monoclinic Na₂CaCeTe₄ (P2/m, No. 10) | r²SCAN+rVV10 | effective mass of electrons 40.00 m_e
kagome Fe₃Sn₂ | HSEsol | Fe spin magnetic moment ms 2.98 μ_B [lab value: ordered moment = 2.1 μB (single crystal, for Fe, 5 K, saturation magnetization per Fe)]
AgSbOS (Pbcm) | DFT-HSE06 | calculated minimum direct band gap 2.30 eV | calculated band gap with SOC 2.23 eV | calculated spin-orbit-corrected direct band-gap energy 2.26 eV
hexagonal Ti₂NiZn₃ (P6/mmm, No. 191) | DFT-r2SCAN | per-atom electron population of the occupied Ti(3d) states 3.2 | normalized first moment of the occupied Ti 3d projected density of states about EF -1.65 eV | per-atom electron population of the occupied Ni(3d) states 8.9 | normalized first moment of the occupied Ni 3d projected density of states about EF -1.95 eV | per-atom electron population of the occupied Zn(3d) states 9.9 | normalized first moment of the occupied Zn 3d projected density of states about EF -7.46 eV